dinickel boride (Ni2B) (I4/mcm, #140) by r2SCAN meta-GGA -> bulk modulus 277 GPa; vs measured: bulk modulus = 236.8 GPa (powder, high-pressure X-ray diffraction)
Ge2SiSn (I-42d, #122) by r2SCAN meta-GGA -> bulk modulus 68 GPa